crystal	space group	system	method	result	measured
AgRb2F5	P4/mmm	-	DFT-r2SCAN	net moment 0.0 μB per atom	-
Sr3Mg2Zn4	C2/m	-	DFT-r2SCAN	colour CIELAB (L*) 88; colour CIELAB (a*) -4; colour CIELAB (b*) 6; colour CIELAB (C*) 7	-
NbBiPb2O6	C2/m	-	DFT-r2SCAN	volume 15 Å³ per atom	-
Sr2Sb	P4/nmm	-	r2SCAN+rVV10	energy above hull 64 meV/atom; cohesive energy 3.25 eV/atom; density 4.48 g/cm³; formation energy with spin-orbit coupling -1.024 eV/atom	-
InY2Cl7	Pnma	-	r2SCAN+rVV10	calculated band gap 4.0 eV	-
Ba2MoO5	Pna21	-	DFT-r2SCAN	energy of formation -2.8 eV per atom	-
TaNb5Mo6	Immm	-	DFT-r2SCAN	permittivity at 633 nm (ε1) -3.3; permittivity at 633 nm (ε2) 19	-
AgCs5Sb2	R-3m	-	r2SCAN+rVV10	mean Bader basin volume (Cs) 41.2 Å³; mean Bader basin volume (Ag) 33.5 Å³; mean Bader basin volume (Sb) 59.0 Å³	-
PaTl3F8	Pm-3m	-	r2SCAN shifted to the HSE06 gap	onset of direct absorption at 10 per μm 4.55 eV; direct absorption at 589 nm 0.00 per μm; efficiency of an ideal solar cell 0.5 μm thick by direct absorption 0.0 %	-
Ru2SrBGe2	P4/mmm	-	PET-OMAD-S (machine-learned potential)	volume 16 Å³ per atom	-
Nb3ICl7	P3m1	-	r2SCAN+rVV10	nearest neighbours (Nb–Cl) 2.44 Å; nearest neighbours (Nb–I) 2.74 Å	-
Zn6RhMn	P-6m2	-	DFT-r2SCAN	permittivity at 633 nm (ε1) 0.49; permittivity at 633 nm (ε2) 16	-
FeSi-type ruthenium monosilicide	P213	-	DFT-HSE06	calculated least direct gap 0.84 eV; calculated band gap with spin-orbit coupling 0.65 eV	band gap 0.31 eV (activated resistivity), band gap 0.26 eV (electrical transport)
hydrophilite (calcium chloride)	-	-	r2SCAN+rVV10	rms displacement along one axis at 0 K (Ca) 0.056 Å; rms displacement along one axis at 0 K (Cl) 0.066 Å	-
SnSb2Se5	P1	-	r2SCAN and r2SCAN+rVV10	electronic permittivity 6.94; ionic permittivity 3.84; refractive index 2.63; birefringence 0.552; reflectance below the gap 0.202; electronic polarisability 42.2 Å³ per formula unit	-
cesium hexafluorostannate	Fm-3m	-	DFT-PBEsol	static permittivity 7	-
TaSi2C3	P3m1	-1% uniaxial strain along [0001]	HSEsol	volume 11 Å³ per atom	-
SnBiSbO6	P-31c	-	DFT-r2SCAN	static permittivity 24	-
Pt6In2B	Fm-3m	-	DFT-r2SCAN	plasma frequency 3.58 eV; rms Fermi velocity 3.72 ×10⁵ m/s; resistivity times mean free path 17.5 ×10⁻¹⁶ Ω m²	-
Si5C	P-3m1	neutral vacancy on the Si sublattice (V_Si) (site 2 of 5), 36-atom cell	DFT-PBEsol	density of states within about 0.4 eV of the Fermi level 0.171 states/eV per atom	-
TiPuO5	C2/m	-	DFT-r2SCAN	distance to the next valence band of its spin 0.24 eV	-
Sr2Pd6AuGe	C2/m	-	DFT-r2SCAN	interband ε2 (3 eV) 10; interband ε2 (5 eV) 4.1	-
CuIr4B3	Pmmm	-	DFT-r2SCAN	energy of formation -0.2 eV per atom	-
OsGdCa2O6	C2/m	-	DFT-r2SCAN	net moment 0.0 μB per atom	-